First-principles data

Crystal & Space group & System & Theory & Remark & Atomic volume [Å³ per atom] & observed \\
\hline
TiNiIr & P6$_3$/mmc, #194 & - & r²SCAN & - & 13 & - \\
UGe$_2$ & Cmmm, #65 & - & GGA-PBEsol & - & 19 & - \\
Au2AgSb & P4/mmm & - & GGA-PBEsol & - & 19 & - \\
Cr$_2$Ga$_{0.25}$Al$_{0.75}$C & P6$_3$/mmc, #194 & random solid solution & r²SCAN & - & 11 & - \\
CaCuAl2 & Cmcm & - & r²SCAN & - & 19 & - \\
Sc$_3$ZrFe & Pnma, #62 & - & r²SCAN & - & 21 & - \\
Ca2HfO4 & I4/mmm & - & SevenNet-l3i5 (machine-learned potential) & - & 14 & - \\
MgPd$_3$ & Pmmn, #59 & at 6 GPa & PET-OMat-S (machine-learned potential) & - & 15 & - \\
W$_2$S$_5$ & R-3m, #166 & - & r2SCAN+rVV10 & - & 19 & - \\
MgSn2Se3 & P-3m1 & - & TPSS & - & 25 & - \\
LaMg$_3$Ag$_2$ & P6/mmm, #191 & - & r²SCAN & - & 23 & - \\
In$_2$Rh$_2$O$_7$ & Fd-3m, #227 & - & r²SCAN & - & 11 & - \\
WVN & C2/m, #12 & - & SevenNet-0 (machine-learned potential) & - & 11 & - \\
MnMoN2 & P63/mmc & - & AM05 & not the ground state & 9 & - \\
TaAsTe & Immm & - & PET-MAD-S 1.6 (machine-learned potential) & - & 21 & - \\
TlIn$_4$Br$_5$ & Immm, #71 & - & r²SCAN & - & 37 & - \\
Ho$_2$Ni$_2$In & P4/mbm, #127 & - & r²SCAN & - & 19 & - \\
C15 NdIr$_2$ & - & - & PBE+D3 & - & 18 & volume = 18.33 Å³/atom (diffraction) \\
CaSc$_2$Te$_4$ & Pnma, #62 & - & r²SCAN & - & 30 & - \\
Na$_2$CuIn$_3$Hf$_3$S$_{12}$ & P-1, #2 & - & r2SCAN+rVV10 & - & 22 & - \\
rocksalt ZrN & Fm-3m, #225 & - & GGA-PBEsol & - & 12 & volume = 11.99 Å³/atom (diffraction) \\
CuTaO$_3$ & R-3c, #167 & - & N12 & - & 11 & - \\
GaAuBi2 & R3m & at 1.5 GPa & r2SCAN+D4 & - & 31 & - \\
K4Li2AlGaP4 & I222 & at 2 GPa & PET-MAD-S 1.6 (machine-learned potential) & - & 22 & - \\
WMo2TaSe8 & P3m1 & - & rVV10 & - & 22 & - \\
VFe & Pm-3m & - & GGA-PBEsol & - & 11 & volume = 12.32 Å³/atom (diffraction) \\
PtAuIn$_2$ & P-3m1, #164 & - & GGA-PBEsol & - & 21 & - \\
Ba$_2$FeScO$_6$ & Fm-3m, #225 & - & r2SCAN+U & - & 13 & - \\
PbZn$_2$Se$_2$Te & P3m1, #156 & - & HSE & - & 30 & - \\
NiAs-type VS & P63/mmc & - & mBEEF & - & 13 & volume = 14.21 Å³/atom (diffraction) \\
CuV4O11 & Cm & - & r2SCAN+U & - & 12 & - \\
K$_3$Cu(CN)$_4$ & R3c, #161 & - & r2SCAN+rVV10 & - & 18 & - \\